DFT results

Hf2ZrVN4 (Pmmm, No. 47)
functional: HISS
density of states within about 0.2 eV of the Fermi energy: 0.204 states/eV per atom
near-EF spin polarization: 5.40 %
maximum local spin moment: 2.244 μB

Ta4Nb2Mo3W3 (R-3m, No. 166), 1 + 1 superlattice
functional: HSE06
atomic volume: 17 Å³/atom

PbBi7O8Cl8 (Pm, No. 6), no spin
functional: HSE06+D3
crystallographic density Dx: 7.90 g/cm3

Co2TaAl (P4/mmm, No. 123)
functional: r2SCAN
spin polarization of the current (negative for minority spin): 84 %
minimum plasma frequency over all directions: 3.63 eV
ωp (maximum over directions): 4.32 eV
ρ0λ: 16.1 10⁻¹⁶ Ω m²
resistivity–mean free path product along the most favorable axis: 13.3 10⁻¹⁶ Ω m²
(ρλ)_max (worst axis): 17.9 10⁻¹⁶ Ω m²

CsPbBr2Cl (Cmcm, No. 63)
functional: r2SCAN+rVV10
m*h,∥c: 0.61 m_e
hole effective mass along a: 1.2 m_e
hole effective mass along the b axis: 1.3 m_e

CoRh2GeO6 (R3, No. 146)
functional: r2SCAN+U
DOS effective mass md* of the conduction band: 3.3 m_e
NC (300 K): 1.5e+20 cm^-3
gap to the next-higher conduction band in the same spin channel: 0.53 eV
energy distance to the bottom of the conduction band of opposite spin: 0.00 eV
hole effective mass mh*: 5.6 m_e
effective hole mass for density of states calculations: 10 m_e

CaMoO3 (P-1, No. 2)
functional: r2SCAN+rVV10
ΔEf: -2.6 eV atom⁻¹
experiment: CaMoO3 (Pnma): formation enthalpy -299.4 kcal/mol (298 K)

InSiTe3 (P-31m, No. 162), Sb replacing Te (Sb_Te)
functional: r2SCAN+rVV10 with HSE06 band edges
full width at half maximum of the emission band at room temperature for electron capture at charge 0: 0.21 eV

Sr4LaO(BO3)3 (Cm, No. 8), at 300 K
functional: r2SCAN
frequency below which phonons contribute 90% of κL: 186 cm-1

Na3ZrV2Se6 (C2/m, No. 12)
functional: r2SCAN
Zr-site Vzz: 2.69 ×10²¹ V/m²
Zr quadrupolar asymmetry parameter ηQ: 0.06
magnitude of the Zr quadrupole coupling constant: 11.5 MHz
highest nuclear quadrupole resonance frequency of zirconium: 3.44 MHz
V-site Vzz: -4.54 ×10²¹ V/m²
V quadrupolar asymmetry parameter ηQ: 0.65

MnNiRhSn(331) slab (F-43m, No. 216)
functional: r2SCAN
specific surface energy: 1.4 J/m²

C12H18Br2 (P21/c, No. 14)
functional: r2SCAN+rVV10
E(VB) − E(VB−1): 0.00 eV

Sc(O2)(PO4) (P21/c)
functional: r2SCAN shifted to the HSE06 gap
photon energy hν at the 1 per micron onset of direct absorption: 4.57 eV
computed absorption threshold measured from the band-gap energy: 0.04 eV
photon energy hν at the 10 per micron onset of direct absorption: 4.77 eV
direct optical absorption coefficient α at λ = 589 nm: 0.00 per μm
limiting efficiency of a 0.5-micrometre-thick solar cell based on the direct absorption spectrum: 0.0 %

C19H25NO8 (P1, No. 1)
functional: r2SCAN+rVV10
energy above hull (E_hull): 170 meV/atom
E_coh: 4.76 eV atom⁻¹
crystallographic density Dx: 1.39 g/cm3

PdSn3 (Cmcm, No. 63)
functional: r2SCAN
real part of the dielectric constant at a wavelength of 633 nm: -20
Im(ε) at 633 nm: 26

V3Fe3Al2 (R3m, No. 160)
functional: r2SCAN
bulk modulus B0: 181 GPa

Pt2PdSb (P4/mmm, No. 123)
functional: r2SCAN
DOS(EF) (with SOC): 0.87 per eV per atom

MnSnBr4 (C2/m, No. 12)
functional: r2SCAN+U+rVV10 shifted to the HSE06 gap
refractive index nearly perpendicular to (100) at a wavelength of 589 nm: 2.19
refractive index along the b axis at 589 nm: 2.29
principal refractive index at 589 nm (axis inclined 8° to c): 2.37

CsCl-type HoHg (100)/tetragonal AlInP2 (001) [zincblende (100)] junction
functional: r2SCAN+rVV10
shortest film–substrate distance: 2.71 Å
interface dipole (ID): -0.378 eV

Ca3ZnON2 (P4/mmm), electrons
functional: r2SCAN + spin-orbit coupling
remark: The undoped crystal's own electrons and holes change the coefficient by 10 μV/K or more up to 10¹⁹ per cm³ at 900 K, and the second set's often at heavier doping and lower temperature too. Those values hang on the gap, and on giving electrons and holes the same relaxation time. r2SCAN usually makes a gap too narrow. HSE06 gives these bands a gap of 1.47 eV
Seebeck coefficient S at T = 900 K and doping concentration 1e+18 cm⁻³: -156 uV/K
Seebeck coefficient S at T = 900 K and doping concentration 1e+19 cm⁻³: -483 uV/K
Seebeck coefficient S at T = 900 K and doping concentration 1e+20 cm⁻³: -326 uV/K
Seebeck coefficient S at T = 900 K and doping concentration 1e+21 cm⁻³: -137 uV/K

LiPb2BrCl4 (C2/m)
functional: r2SCAN+rVV10
nearest-neighbour bond length d(Li–Cl): 2.56 Å
nearest-neighbour bond length d(Pb–Cl): 2.85 Å
nearest-neighbour bond length d(Pb–Br): 3.10 Å

PtSeS on MoS2
functional: HSE06 with r2SCAN's spin-orbit shift
computed Eg(MoS2): 2.07 eV
computed Eg(PtSeS): 2.11 eV

SrGe2Te3 (P-3m1, No. 164)
functional: r2SCAN
atomic volume: 30 Å³/atom

wurtz-stannite Cu2CdSiSe4 (010)/orthorhombic silver copper sulfide (100) junction
functional: r2SCAN+rVV10
work of separation: 0.47 J/m²
shortest film–substrate distance: 2.31 Å
interface dipole (ID): -0.26 eV

Th2PuSe3 (P-3m1, No. 164)
functional: r2SCAN+rVV10
unscreened plasma frequency: 2.70 eV
√⟨v_F²⟩: 3.25 ×10⁵ m/s
ρλ: 24.1 ×10⁻¹⁶ Ω m²
minimum plasma frequency: 2.35 eV
maximum plasma frequency: 2.86 eV
ρλ along the most favorable axis: 23.4 ×10⁻¹⁶ Ω m²

Zr2TaNbO8F2 (P2, No. 3)
functional: r2SCAN
ΔEf: -3.4 eV atom⁻¹

beta-magnesium molybdate
functional: r2SCAN0
computed band gap Eg: 6.5 eV
experiment: band gap 4.97 eV (single crystal, optical absorption edge)

Na3Np2VSe6 (C2/m, No. 12), neptunium-237 Mössbauer spectra
functional: r2SCAN
δIS (Np, rel. to NpAl2): 13 mm/s

LiAl(SO3)2·10H2O (P1)
functional: r2SCAN+rVV10
energy relative to competing phases: 53 meV/atom

Ba2MgPd4In3 (P-4m2, No. 115)
functional: r2SCAN
N_5d(EF) of Ba in states/(eV·Ba atom): 0.60
N_4d(EF) of Pd in states/(eV·Pd atom): 0.21
N_5s(EF) of In in states/(eV·In atom): 0.082
N_5p(EF) of In in states/(eV·In atom): 0.81

Ni6AuZnN2 (Fm-3m, No. 225)
functional: r2SCAN
N-site Vzz: 0.00 ×10²¹ V/m²

Hg3Zn5S6Te2 (P3m1, No. 156), +1% uniaxial strain along [0001]
functional: r2SCAN
atomic volume: 24 Å³/atom